Calculated properties

Hf5Ag in P4/mmm
functional: HISS
lowest zone-center optical phonon frequency (negative if imaginary): 59.90 1/cm

anduoite (RuAs2), uniaxial strain ∥ [001]: +2%
functional: PBEsol
lowest zone-center optical phonon frequency (negative if imaginary): 128.3 1/cm
average lattice thermal conductivity at 300 K: 34.86 W/m-K
isotropic average of the lattice thermal conductivity tensor at 300 K in the absence of isotopic disorder: 37.32 W/m-K
lab value: unstrained RuAs2 (Pnnm): thermal conductivity 16 W/(m K) (polycrystal, 295 K, laser flash)

CuAl2AsSe2 in I-4m2
functional: LDA+U
lowest zone-center optical phonon frequency (negative if imaginary): 64.27 1/cm

MoWCo3 in Cc
functional: PET-OMat-S (machine-learned potential)
lowest zone-center optical phonon frequency (negative if imaginary): 85.25 1/cm

SnGeSeTe in P21/m, uniaxial strain ∥ [010]: +1%
functional: LDA
lowest zone-center optical phonon frequency (negative if imaginary): 31.08 1/cm

Mg2AsP7 in P1
functional: PET-OMAD-S (machine-learned potential)
lowest zone-center optical phonon frequency (negative if imaginary): 97.71 1/cm

SnWS3Se in P3m1
functional: rev-vdW-DF2
lowest zone-center optical phonon frequency (negative if imaginary): 26.87 1/cm

Hf2TiS4Se2 in Cm
functional: HSE06+D3(BJ)
lowest zone-center optical phonon frequency (negative if imaginary): 59.07 1/cm

CuAl4InO8 in R3m
functional: r2SCAN
lowest zone-center optical phonon frequency (negative if imaginary): 86.30 1/cm

L12 NbRu3, -1.6% equibiaxial strain in (111)
functional: HSE06
lowest zone-center optical phonon frequency (negative if imaginary): 138.9 1/cm

kesterite-type Cu2ZnGeS4, -3% equibiaxial strain in (110)
functional: r2SCAN
lowest zone-center optical phonon frequency (negative if imaginary): 72.38 1/cm

Li2PbTe3 in Imm2
functional: r2SCAN
lowest zone-center optical phonon frequency (negative if imaginary): 24.04 1/cm

D03 Cu3Al
functional: HSE06
lowest zone-center optical phonon frequency (negative if imaginary): 153.7 1/cm

Y2ZnNi3 in R-3m
functional: HSE06
lowest zone-center optical phonon frequency (negative if imaginary): 38.55 1/cm

LaBiRuAlO6 in R3, at 12 GPa
functional: SevenNet-0 (machine-learned potential)
lowest zone-center optical phonon frequency (negative if imaginary): 112.4 1/cm

YSc2Al3N6 in P-3m1
functional: r2SCAN
lowest zone-center optical phonon frequency (negative if imaginary): 108.2 1/cm
average lattice thermal conductivity at 300 K: 8.729 W/m-K
phonon thermal conductivity κph in the plane normal to c at 300 K: 9.211 W/m-K
isotropic average of the lattice thermal conductivity tensor at 300 K in the absence of isotopic disorder: 8.731 W/m-K

Zr2As2O in C2/m
functional: PBEsol
lowest zone-center optical phonon frequency (negative if imaginary): 90.01 1/cm

SrAg2GaGe in Imm2
functional: PET-OMat-S (machine-learned potential)
lowest zone-center optical phonon frequency (negative if imaginary): 53.04 1/cm

TiNb2Cr in P4/mmm, in the TiV2Cr lattice
functional: HSE06
lowest zone-center optical phonon frequency (negative if imaginary): 156.5 1/cm

RbBaSrO6I in R3, in the CsBaSrO6I lattice
functional: PBEsol
lowest zone-center optical phonon frequency (negative if imaginary): 85.13 1/cm
average high-frequency dielectric constant: 3.207
polarization-averaged long-wavelength refractive index: 1.791
birefringence n∥ − n⊥ relative to the optic axis: -0.073

LaPdSi in P-6m2
functional: PET-MAD-S 1.6 (machine-learned potential)
lowest zone-center optical phonon frequency (negative if imaginary): 99.35 1/cm

Mg2Y in Fd-3m
functional: HSE06
lowest zone-center optical phonon frequency (negative if imaginary): 98.23 1/cm

HfSSe in P3m1, -2.4% equibiaxial strain in (0001)
functional: PET-OMat-S+D3(BJ) (machine-learned potential)
lowest zone-center optical phonon frequency (negative if imaginary): 22.97 1/cm

D022 VPt3 in I4/mmm, uniaxial strain ∥ [110]: +1.5%
functional: PET-OMat-S (machine-learned potential)
lowest zone-center optical phonon frequency (negative if imaginary): 102.5 1/cm

Ba2MgSb2 in Cmc21
functional: r2SCAN
lowest zone-center optical phonon frequency (negative if imaginary): 50.36 1/cm
average lattice thermal conductivity at 300 K: 1.631 W/m-K
isotropic average of the lattice thermal conductivity tensor at 300 K in the absence of isotopic disorder: 1.639 W/m-K

CdZn7S6Se2 in P3m1
functional: r2SCAN
lowest zone-center optical phonon frequency (negative if imaginary): 27.48 1/cm
average lattice thermal conductivity at 300 K: 10.45 W/m-K
phonon thermal conductivity κph in the plane normal to c at 300 K: 11.62 W/m-K
phonon thermal conductivity along the c-axis at 300 K: 8.097 W/m-K
isotropic average of the lattice thermal conductivity tensor at 300 K in the absence of isotopic disorder: 10.93 W/m-K

wolframite-type GaTaO4 in P2/c
functional: B3LYP
lowest zone-center optical phonon frequency (negative if imaginary): 113.9 1/cm

K2SnHfSe4 in P2/m
functional: r2SCAN
lowest zone-center optical phonon frequency (negative if imaginary): 52.03 1/cm

chalcopyrite CuAlS2 in I-42d, +3% biaxial strain in the (110) plane
functional: LDA
lowest zone-center optical phonon frequency (negative if imaginary): 86.15 1/cm

InGaTe3 in Cmc21
functional: rVV10
lowest zone-center optical phonon frequency (negative if imaginary): 21.92 1/cm

PbSi7C8 in F-43m
functional: PBEsol
lowest zone-center optical phonon frequency (negative if imaginary): 129.5 1/cm
average high-frequency dielectric constant: 8.158
average lattice thermal conductivity at 300 K: 117.7 W/m-K
isotropic average of the lattice thermal conductivity tensor at 300 K in the absence of isotopic disorder: 126.5 W/m-K
polarization-averaged long-wavelength refractive index: 2.856
birefringence n∥ − n⊥ relative to the optic axis: 0.000

CuIn2SnBi in P3m1
functional: MACE-MPA-0 (machine-learned potential)
lowest zone-center optical phonon frequency (negative if imaginary): 46.36 1/cm